Calculated properties

Task: estimate the r²SCAN with HSE06 band edges result for a ZrSi2/Si (110) Schottky junction, with Se segregation (remark: this method failed a lab check: a barrier's change on adding atoms).
Answer: n-type Schottky barrier height 0.474 eV and p-type Schottky barrier height 0.645 eV

Q: What does r²SCAN give for CrMnIrGe (space group F-43m)?
A: The Cr local moment is -2.47 Bohr magnetons, the Mn local moment is 3.74 Bohr magnetons, the Ir local moment is 0.33 Bohr magnetons and the Ge local moment is 0.09 Bohr magnetons.

Task: estimate the r²SCAN result for V2AuC (space group R-3m).
Answer: mean net atomic charge of V from Bader analysis 1.34 e, mean net atomic charge of Au from Bader analysis -0.86 e and mean net atomic charge of C from Bader analysis -1.83 e

Q: What does r²SCAN give for CaLa4Mg (space group P4/mmm)?
A: The elastic shear modulus is 14.2 GPa, the modulus of elasticity is 35.4 GPa, the Poisson ratio is 0.25, the calculated density is 4.63 g cm⁻³, the bulk modulus under hydrostatic loading is 23.3 GPa and the universal anisotropy is 2.7.

Q: What does r²SCAN give for Ga5Ti2 (space group P4/mbm)?
A: The net spin moment is 0.0 μB per atom.

Task: estimate the r²SCAN result for In4AlN5 (space group Cc).
Answer: volume 14 Å3/atom

Task: estimate the PBEsol result for a (100) slab of As2BaIrMn (space group I-4m2) (d_slab = 3.9 Å) (remark: not the ground state).
Answer: theoretical energy band gap 0.0 eV

Task: estimate the r²SCAN result for Al2Au3Zr2 (space group C2/m).
Answer: mean imaginary dielectric constant ε₂ due to interband transitions at wavelengths of 800 to 2500 nm 35

Q: What does PBEsol give for Pb7SSe5Te (space group R3m)?
A: The calculated density is 8.301 g cm⁻³, the average distance from each atom to its closest neighbor is 3.042 Å, the a-axis lattice constant is 4.328 Å, the lattice parameter c is 74.17 Å and the d_avg (Pb site to first-shell neighbours) is 3.051 Å.

Q: What does r²SCAN+rVV10 give for Au2Cs2Te4Ti (space group C222) (temp. 300 K)?
A: The cubic-to-harmonic force ratio in percent at classical thermal displacements is 24, the Γ_4ph as a percentage of Γ_total for heat-carrying phonons is 12 and the coherence contribution to lattice thermal conductivity in percent is 13.

Task: estimate the r²SCAN with HSE06 band edges result for a Nb-on-Mo substitution in ordered K1.25Na0.75MoO4 (space group P1) (position 1a, x/a = 0.01, y/b = 1.01, z/c = 0.72) (remark: further charges may be stable).
Answer: zero-phonon line energy E_ZPL for capture of an electron by the defect with charge 0 4.03 eV, Franck–Condon relaxation energy on electron trapping by the 0 charge state 1.62 eV, ⟨ħω⟩ (e⁻ capture, initial q = 0) 61 meV, classical CC-diagram barrier to nonradiative electron trapping by a defect of charge 0 0.90 eV, E_em (radiative e⁻ capture, initial charge 0) 2.42 eV and photoluminescence linewidth at room temperature for recombination of a conduction-band electron with the defect in charge state 0 0.81 eV

Q: What does r²SCAN give for Fe3Pd13 (space group Amm2)?
A: The theoretical energy band gap is 0.0 eV.

Q: What does r²SCAN+rVV10 give for K3Dy2HoSe6 (space group C2/m) (remark: 4f levels left out)?
A: The theoretical smallest valence-to-conduction band separation at the same k-point is 2.75 eV.

Q: What does vdW-DF3-opt2 give for Ge2Si2TiV (space group F222)?
A: The volume is 14 Å3/atom.

Task: estimate the r²SCAN result for BaF6RbZn (space group Imma).
Answer: electron effective mass m* 30.00 m_e

Task: estimate the r²SCAN result for Ru5W (space group P-62m).
Answer: Fermi-level DOS including spin-orbit effects 0.74 per eV per atom and SOC-corrected cohesive energy 6.38 eV/atom

Task: estimate the r²SCAN+rVV10 result for Cl2IIn (space group P-1).
Answer: in-plane conduction-band effective mass 1.7 m_e, electron density-of-states effective mass 3.5 m_e, effective DOS N_c (T = 300 K) 1.6e+20 cm^-3, energy difference between the first and second conduction bands 0.49 eV, hole eff. mass 2.2 m_e and in-plane hole effective mass m*_h,∥ 4.2 m_e

Task: estimate the r²SCAN+U+rVV10 result for Tl2BaMnBr6 (space group P21/c).
Answer: occupied Mn 3d band centre relative to the VBM -3.10 eV, Br 4p PDOS per atom integrated over occupied states 5.6 and occupied Br 4p band centre relative to the VBM -1.58 eV

Q: What does LDA give for Co2In3Mn (space group P4/mmm)?
A: The density of states within about 0.2 eV of the Fermi energy is 0.600 states/eV per atom, the spin polarization near the Fermi level is -13.39 %, the largest local magnetic moment (spin contribution) is 2.714 Bohr magnetons, the MAE per atom (> 0 for easy axis) is 0.104 meV atom⁻¹, the E_MCA/V (easy axis positive) is 1.143 MJ/m³ and the μ_orb of the most magnetic element is 0.034 Bohr magnetons.

Q: What does r²SCAN give for Sc4HfN4 (space group R-3m)?
A: The energy below which phonons contribute half of the electrical resistivity at 77 K is 24 meV.

Q: What does r²SCAN+U give for Ag2F8InNi (space group P2/m) (remark: may be too low, without LO-TO splitting)?
A: The frequency of the highest phonon mode is 484 cm-1.

Experiment gives CuGa0.5Al0.5Te2 (alloy, I-42d) a band gap of 1.42 eV (nanostructure).
Task: estimate the HSE06 result for ordered CuGa0.5Al0.5Te2 (space group I-42m).
Answer: theoretical energy band gap 1.1 eV

Q: What does r²SCAN give for LaRu2Ta (space group P4/mmm)?
A: The electronic DOS at the Fermi energy is 0.77 per eV per atom.

Q: What does r²SCAN give for double perovskite Ca2InO6Ta?
A: The incompressibility is 165 GPa.